First-principles data

Within r²SCAN with HSE06 band edges, Nd on Ag's site in AgZnVO4 (I-4) (remark: further charges may be stable) is found to have an emission width at 300 K (hole capture at charge +1) of 0.51 eV.
Within r²SCAN, the dilute limit of Si doping in Ta₃GaC₂ (P6₃/mmc) (remark: it replaces Ga) is found to have a heat of solution at saturation of 0.55 eV and a change of volume of -2.2 Å³ per solute atom.
Experiment gives BaZn2Sb2 (Pnma) a thermal conductivity of 1.6 W/(m K) (295 K, less the electrons' part, room-temperature lattice thermal conductivity). BaZn₂Sb₂ (Pnma) (for T = 300 K) was studied in r²SCAN+rVV10, where its lattice thermal conductivity equals 1.5 W/(m K), its isotopically pure lattice thermal conductivity equals 1.5 W/(m K), its lattice thermal conductivity in 100 nm grains equals 1.2 W/(m K), its lattice thermal diffusivity equals 1.0 mm²/s, its isochoric heat capacity equals 1.47 MJ/(m³ K) and its heat capacity weighted anharmonic linewidth percent of frequency equals 2.2.
Within r²SCAN+rVV10, Cs₃Sr₂SnBr₉ (P3̄m1) is found to have an energy above hull of 45 meV/atom, a cohesive energy of 3.48 eV/atom, a density of 3.84 g/cm³ and a formation energy with spin-orbit coupling of -1.937 eV/atom.
Ca2ThSi8O20 (I422) was studied in r²SCAN, where its quadrupole coupling size (Th) equals 3375 MHz, its highest NQR line (Th) equals 1013 MHz, its field gradient Vzz (Si) equals -2.98 ×10²¹ V/m² and its field gradient's asymmetry (Si) equals 0.44.
RbGaBP₂O₈(OH) (P2₁/c) was studied in r²SCAN, where its energy above hull equals 0.0 meV/atom, its cohesive energy equals 5.29 eV/atom and its density equals 3.39 g/cm³.
Zn in an interstitial position in WSe₂ (tungsten diselenide) (P6₃/mmc) was studied in the study of a defect (r²SCAN+rVV10, against HSE06's band edges), where its defect's formation energy in mid-gap, under the growth that favours it equals 2.84 eV and its interstitial's formation energy in mid-gap, from its element equals 2.10 eV.
Within r²SCAN+rVV10, Y4Sb2TeSe (P2/m) is found to have a nearest neighbours (Y–Sb) of 2.99 Å, a nearest neighbours (Y–Se) of 3.00 Å and a nearest neighbours (Y–Te) of 3.07 Å.
Y on Ca's site in CaY2O4 (Cmcm) (in the growth that favours it most) was studied in r²SCAN with HSE06 band edges (remark: further charges may be stable), where its formation energy with Fermi level in mid gap equals -2.18 eV.
Within r²SCAN+U+rVV10, Fe₂O(CO₃)₂ (C2/c) is found to have a Curie Weiss temperature of -781 K.
CaRu2SiP (I4mm) was studied in r²SCAN (remark: metallic, and in good metals electrons carry most of the heat), where its electronic thermal conductivity by Wiedemann Franz at 300 K equals 27 W/(m K), its bulk over shear modulus equals 1.53, its longitudinal sound speed equals 6.25 km/s, its transverse sound speed equals 3.69 km/s, its mean sound speed equals 4.09 km/s, its Debye temperature equals 480 K and its minimum lattice thermal conductivity equals 1.2 W/(m K).
Co2PdPtSi2 (P4mm) was studied in r²SCAN, where its bulk modulus equals 211 GPa.